First-principles data

wurtzite Si0.5Ge0.5 (P6_3mc), (0001) plane strained biaxially by +2.4%; SevenNet-l3i5 (machine-learned potential); volume per atom 22.7 Å³ per atom
Sc2Co (I4/mcm); DFT (PBEsol); volume per atom 17.8 Å³ per atom [experiment: volume 19.04 Å³/atom (diffraction)]
SrCaMn2P4 (Amm2); r2SCAN meta-GGA; volume per atom 20.6 Å³ per atom
Zr4CoP (P4/mcc); r2SCAN meta-GGA; volume per atom 18.6 Å³ per atom
PtGeO4 (I4_1md); r2SCAN meta-GGA; volume per atom 10.1 Å³ per atom
iridium disulphide (P4_2/mnm); DFT (PBEsol); volume per atom 17.2 Å³ per atom [experiment: IrS2 (Pnma): volume 16.54 Å³/atom (diffraction)]
LiHo2Al (Fm-3m); r2SCAN meta-GGA; volume per atom 23.7 Å³ per atom
MgTi4InC2 (P-6m2); r2SCAN meta-GGA; volume per atom 15.3 Å³ per atom